Computed values

Within r2SCAN+rVV10, Pb3OSeS (space group P2_1/m) is found to have an average net Bader charge per Pb atom of 1.07 e, an average net Bader charge per O atom of -1.22 e, an average net Bader charge per Se atom of -0.98 e and an average net Bader charge per S atom of -1.01 e.

Pb4SnSe2Te3 (space group Imm2) was studied in r2SCAN meta-GGA, where its E_form equals -0.51 eV atom⁻¹.

Within r2SCAN+rVV10, hexagonal Ti2AlN(0001) deposited on rhombohedral NdAlO3(10-11) (remark: this method failed a lab check: work of separation) is found to have an ideal work of separation of 1.94 J/m2.

CdHf2TeO8 (space group Cmmm) was studied in r2SCAN meta-GGA, where its average net Bader charge per Cd atom equals 1.39 e, its average net Bader charge per Hf atom equals 2.74 e, its average net Bader charge per Te atom equals 3.51 e and its average net Bader charge per O atom equals -1.30 e.

Within r2SCAN+rVV10, Pm-3m Sr3BiN(100) on I-4 Cu2ZnSnS4(100) is found to have an ideal work of separation of 1.70 J/m2 and a shortest distance across the interface of 1.80 angstrom.

Within WC, TaRhCo (space group P6_3/mmc) is found to have a calculated bandgap of 0.00 eV.

Within r2SCAN meta-GGA, Na2LiP3O9·4H2O (space group P-1) is found to have an electron effective mass for density of states calculations of 0.56 m0, a CB effective density of states at 300 K of 1e+19 per cm³, an energy separation between the two lowest conduction bands of 1.59 eV, an effective mass of holes of 37 m0, a mdh* of 15 m0 and a valence-band effective DOS at 300 K of 1.4e+21 per cm³.

Within r2SCAN + SOC, holes in Na3BiO3 (space group I-43m) (remark: The holes are so heavy that they may hop rather than move in bands, which the calculation assumes) is found to have a thermopower at 600 K for a doping level of 1e+18 cm⁻³ of 843 μV/K, a thermopower at 600 K for a doping level of 1e+19 cm⁻³ of 645 μV/K, a thermopower at 600 K for a doping level of 1e+20 cm⁻³ of 446 μV/K and a thermopower at 600 K for a doping level of 1e+21 cm⁻³ of 244 μV/K.

In experiments on NiSi (Pnma), the volume is 12.09 Å³/atom (diffraction). NiSi (nickel monosilicide) (space group Pmmn) was studied in DFT-LDA, where its atomic volume equals 10.9 Å³/atom.

Within PET-OMat-S (machine-learned potential), Li5CdCu4 (space group Cmmm) is found to have a lowest optical phonon frequency at Γ (imaginary shown as negative) of 57.12 cm^-1.

The (1 0 0) facet of CaRh2GeP (space group I4mm) (thickness t = 8.0 Å) was studied in HSE06 hybrid DFT, where its density of states within about 0.2 eV of the Fermi energy equals 0.375 states/eV per atom.

ScMoMn (space group Imma) was studied in r2SCAN meta-GGA, where its net spin moment equals 0.00 Bohr magnetons per atom.

The (10-11) facet of Mo2Re2H3 (space group P-3m1) was studied in r2SCAN meta-GGA, where its surface energy equals 2.72 J/m2.

Within r2SCAN meta-GGA, MnNiPdAu (space group I-4m2) is found to have a plasma frequency ωp of 3.51 eV, an RMS Fermi velocity of 2.61 ×10⁵ m/s, a product of electrical resistivity ρ and carrier mean free path λ of 12.6 ×10⁻¹⁶ Ω m², a minimum plasma energy ħω_p of 3.21 eV, a maximum plasma frequency of 3.65 eV and a ρλ product along the best axis of 12.3 ×10⁻¹⁶ Ω m².

C16H16N6O12 (space group P-1) was studied in HSE06 hybrid DFT, where its calculated bandgap equals 3.42 eV.

Within r2SCAN meta-GGA, Li3Ho3ZrS8 (space group R-3m) is found to have an average atomic basin volume of lithium from Bader analysis of 3.9 Å³, an average atomic basin volume of holmium from Bader analysis of 14.9 Å³, an average atomic basin volume of zirconium from Bader analysis of 12.3 Å³ and an average atomic basin volume of sulfur from Bader analysis of 30.9 Å³.

BaLaAgSe2S (space group Cmcm) was studied in r2SCAN+rVV10, where its bulk modulus B equals 50 GPa.

AgCuRe2O8 (space group C2/m) was studied in r2SCAN + SOC, where its valence-band spin splitting equals 0.00 meV, its linear-in-k valence-band spin-splitting parameter equals 0.00 eV Å, its spin splitting ΔCB equals 0.00 meV and its spin-splitting strength α in the conduction band equals 0.00 eV Å.

ScGaAlN3 (space group I4mm) (+3% biaxial strain in the (110) plane) was studied in PET-MAD-S 1.6+D3(BJ) (machine-learned potential), where its atomic volume equals 10.0 Å³/atom.

Ni4PdAu (space group F-43m) was studied in r2SCAN meta-GGA, where its Vzz(Ni) equals 1.72 ×10²¹ V/m², its EFG asymmetry parameter η at the Ni site equals 0.00, its absolute value of eQV_zz/h at the nickel nucleus equals 6.74 MHz, its highest NQR transition frequency for Ni equals 3.37 MHz, its Vzz(Pd) equals 0.00 ×10²¹ V/m² and its Vzz(Au) equals 0.00 ×10²¹ V/m².

Within r2SCAN + SOC, electrons in GeF2 (germanium difluoride) (space group Pnma) is found to have a largest ratio of power factor to scattering time at 300 K of 9.1 ×10¹⁰ W/(m K² s), a largest ratio of power factor to scattering time at 600 K of 24 ×10¹⁰ W/(m K² s) and a largest ratio of power factor to scattering time at 900 K of 41 ×10¹⁰ W/(m K² s).

Rb3CaPu2S6 (space group C2/m) was studied in r2SCAN+rVV10, where its size of the spin moment per plutonium atom with spin-orbit interaction included equals 4.20 μ_B and its net μ_spin (SOC) equals 8.69 μB per formula unit.

Na2NpPuN4 (space group P2/m) (300 K) was studied in r2SCAN meta-GGA, where its median vg of heat-carrying phonons along the direction of lowest κ equals 1.7 km s⁻¹ and its τ_median of heat carriers along the axis of smallest κ equals 18 ps.

Within r2SCAN meta-GGA, Sc6Cu2Sn (space group Immm) is found to have a Curie-Weiss temperature θCW of 7.0 K.

Within HLE16, CsAgC2 (space group P4/mmm) is found to have a calculated bandgap of 3.95 eV.

Within r2SCAN+rVV10, the (1 1 0) facet of MgGa2GeN4 (space group I-42m) (remark: from the mean of two faces 0.9 eV apart) is found to have a surface χ (semilocal DFT) of 3.46 eV and an E_vac − E_VBM (semilocal DFT) of 6.05 eV.

TlSnCl3 (thallium tin trichloride) (space group Cmcm) was studied in r2SCAN + SOC, where its valence-band spin splitting equals 0.00 meV, its linear-in-k valence-band spin-splitting parameter equals 0.00 eV Å, its spin splitting ΔCB equals 0.00 meV and its spin-splitting strength α in the conduction band equals 0.00 eV Å.

Within r2SCAN meta-GGA, Ag2Au8Sn (space group C2/m) is found to have a single-crystal elastic constant C44 of 25.8 GPa, a single-crystal elastic constant C55 of 14.3 GPa, a single-crystal elastic constant C66 of 30.1 GPa, a single-crystal elastic constant C15 of -3.7 GPa, a single-crystal elastic constant C25 of 0.9 GPa and a single-crystal elastic constant C35 of 7.1 GPa.

Within r2SCAN meta-GGA, CaPdGaSn (space group R3m) is found to have a plasma frequency ωp of 4.96 eV, an RMS Fermi velocity of 7.61 ×10⁵ m/s, a product of electrical resistivity ρ and carrier mean free path λ of 16.4 ×10⁻¹⁶ Ω m², a minimum plasma energy ħω_p of 4.00 eV, a maximum plasma frequency of 5.38 eV and a ρλ product along the best axis of 14.3 ×10⁻¹⁶ Ω m².

Within WC, Ag3Si2 (space group R-3m) is found to have a density of states within about 0.2 eV of the Fermi energy of 0.294 states/eV per atom.

Within HSE06 hybrid DFT, the (001) surface of BaBAsS4 (space group Pnma) (ending in Ba over 2 S, from the bulk band edges) is found to have a VBM depth below vacuum of 5.34 eV.

Cs3P6N11 (space group P4132) (at 600 K) was studied in r2SCAN meta-GGA, where its lattice thermal conductivity κL equals 2.0 W/(m K), its lattice thermal conductivity κ_pure of isotopically pure material equals 2.0 W/(m K), its phonon thermal conductivity for a grain size of 100 nm equals 1.7 W/(m K), its phonon thermal diffusivity Dph equals 0.89 mm²/s, its CV equals 2.28 MJ/(m³ K) and its heat-capacity-weighted anharmonic linewidth (% of frequency) equals 1.4.